DFT results

| Formula | Symmetry | System | experiment | Method | Remark | Calculated electronic band gap [eV] |
|---|---|---|---|---|---|---|
| Si2B2O7 | C2 | - | - | HSE06 | - | 8.28 |
| A-type Pr2O3 | - | - | band gap 3.5 eV (optical spectra) | HSE06 | 4f levels left out | 5.19 |
| ScNaK2Br6 | P21/c | - | - | HSE06 | - | 4.78 |
| MgSiF6 | R-3 | - | - | an optimally tuned hybrid | - | 14.44 |
| AgHoSe2 | R3m | - | - | r²SCAN | 4f levels left out | 1.67 |
| PbCs2Se2 | Ibam | - | - | r²SCAN | - | 1.93 |
| antifluorite Li2Te | - | at 3 GPa | - | GW (G0W0@PBE) | - | 3.47 |
| PdZnBi2O6 | P21/c | - | - | HSE06 | - | 1.88 |